Tin has an ionization energy of 7.34 eV. Thulium's ionization energy is 6.18 eV. For tantalum, the ionization energy is 7.55 eV. In the gas phase, actinium has an ionization energy of 5.38 eV as a free atom. In the gas phase, cerium has an ionization energy of 5.54 eV as a free atom. What is the ionization energy of praseodymium? It is 5.47 eV.